DFT results

Sr2Ga7Ge [P-4m2]
functional: r2SCAN meta-GGA
plasma frequency: 5.20 eV
root-mean-square Fermi velocity: 9.81 ×10⁵ m/s
electrical resistivity times electron MFP: 19.4 ×10⁻¹⁶ Ω m²
smallest principal plasma frequency: 1.96 eV
max. plasma freq.: 6.21 eV
electrical resistivity times electron mean free path (ρ·λ) for transport along the best axis: 14.0 ×10⁻¹⁶ Ω m²

monoclinic YNa3Br6 [P21/c]
functional: r2SCAN and r2SCAN+rVV10
ω_LO,max: 241 cm⁻¹

monoclinic AlCuLa [P21/c]
functional: r2SCAN meta-GGA
closest Cu–Al contact distance: 2.47 Å
closest La–Cu contact distance: 2.88 Å

orthorhombic SnMg2GeN4 [Pmn21], plane: (1 0 0), donors: 10, acceptors: 10, bias: 0.6, permittivity: 11.7
functional: HSE06 with spin-orbit coupling
calculated offset of the lowest direct gap above the band gap: 0.00 eV
m*_DOS,e (n side): 0.24 m_e

La3BiO7 [Cmcm]
functional: r2SCAN meta-GGA
ε_s: 32.8

hexagonal WVSe2S2 [P-6m2]
functional: HSE06 hybrid DFT
calculated E_g (direct): 1.26 eV

ramsdellite TiO2 [Pnma], +1% biaxial strain in the (100) plane
functional: HSE06 hybrid DFT
unit cell dimension a: 9.354 Å
length of lattice vector b: 2.984 Å
c-axis length: 4.942 Å
mass density: 3.846 g/cm³
mean distance to the closest neighbouring atom: 1.886 Å
minimum distance from O to its nearest neighbors: 1.877 Å
observed: TiO2 (Pnma): a = 9.459, b = 2.958, c = 4.902 Å (diffraction, on the paper's own axes); unstrained TiO2 (TiO2-R (ramsdellite), Pnma): density 3.87 g/cm³

beta-TeO3
functional: r2SCAN meta-GGA
min. optical phonon freq. at Γ (imag. as negative): 228.8 cm⁻¹
average κ_L at 300 K: 60.39 W/mK
basal-plane (⊥ c) lattice thermal conductivity at T = 300 K: 51.39 W/mK
c-axis phonon thermal conductivity κ_ph at T = 300 K: 78.38 W/mK
average lattice thermal conductivity of the isotopically pure crystal at 300 K: 62.72 W/mK

cubic Al2ZnS4 [Fd-3m], mobile electrons
functional: r2SCAN + SOC
peak τ-scaled power factor σS²/τ at 300 K: 8.6 ×10¹⁰ W/(m K² s)
peak τ-scaled power factor σS²/τ at 600 K: 28 ×10¹⁰ W/(m K² s)
peak τ-scaled power factor σS²/τ at 900 K: 54 ×10¹⁰ W/(m K² s)

TiGe2(010)/BP(110)
functional: r2SCAN+rVV10
shortest interatomic distance across the interface: 2.09 Å
interface dipole: -0.636 eV

Y4CoSe2S [P2/m]
functional: r2SCAN meta-GGA
cell volume per atom: 23.3 Å3/atom

Bi2F7 [P21/m]
functional: r2SCAN+rVV10
m_dh*: 2.0 m_e
effective density of states in the valence band at 300 K: 7.3e+19 cm⁻³
valence-band separation E_v1 − E_v2: 0.01 eV